First-principles data

- monoclinic magnesium plutonium fluoride (MgPuF$_{6}$) (C2/m, No. 12): r2SCAN+U atomic volume 16.8 Å³ per atom
- tetragonal Zr-Pt-Ga-Bi compound Zr$_{2}$Pt$_{2}$GaBi (I$\bar{4}$2d, No. 122): GGA-PBEsol atomic volume 20.9 Å³ per atom
- cubic Ta-Mo compound Ta$_{5}$Mo$_{3}$ (Im$\bar{3}$m, No. 229): EAM (force field) atomic volume 17.0 Å³ per atom
- LuTi2Ir2 (I4/mmm): r2SCAN+rVV10 atomic volume 18.7 Å³ per atom
- ZrSiO4 (I41/amd), +1% biaxial strain in the (110) plane: PET-OMat-S+D3(BJ) (machine-learned potential) atomic volume 11.1 Å³ per atom [measured: unstrained ZrSiO4 (I41/amd): volume = 10.88 Å³/atom (diffraction)]
- monoclinic ordered Mo$_{0.5}$W$_{0.5}$Se$_{1.75}$S$_{0.25}$ (Cm, No. 8), -1% axial strain in the [001] direction: r2SCAN+D3(BJ) atomic volume 20.1 Å³ per atom
- Cd3ZnS4 (P-43m), at 3 GPa: SG4 atomic volume 22.3 Å³ per atom
- WNiP (P-62m): GGA-PBEsol atomic volume 12.1 Å³ per atom
- marcasite iron disulfide (Pnnm, No. 58): MACE-MPA-0 (machine-learned potential) atomic volume 13.3 Å³ per atom [measured: volume = 13.61 Å³/atom (diffraction)]
- SbTe2Se6 (C2/m): r2SCAN+rVV10 atomic volume 27.4 Å³ per atom
- monoclinic calcium gallium arsenide (Ca$_{3}$Ga$_{3}$As$_{4}$) (C2/m, No. 12): r2SCAN meta-GGA atomic volume 25.1 Å³ per atom
- monoclinic ordered ZrS$_{1.25}$Se$_{0.75}$ (Pm, No. 6): rVV10 atomic volume 24.3 Å³ per atom
- orthorhombic ordered Mg$_{0.5}$Hg$_{0.5}$Te (Pmn2$_{1}$, No. 31), P = 4 GPa: GGA-PBEsol (remark: doubtful: two programs disagree under PBEsol) atomic volume 31.1 Å³ per atom
- Na3B6O10Cl (P212121): r2SCAN meta-GGA atomic volume 11.8 Å³ per atom [measured: volume = 11.83 Å³/atom (296 K, diffraction)]
- rhombohedral As$_{4}$C$_{5}$ (R3c, No. 161), P = 4 GPa: rev-vdW-DF2 atomic volume 12.9 Å³ per atom
- orthorhombic B$_{6}$NP$_{5}$ (Pmm2, No. 25), biaxially strained by +1.5% in the (001) plane: GGA-PBEsol atomic volume 10.8 Å³ per atom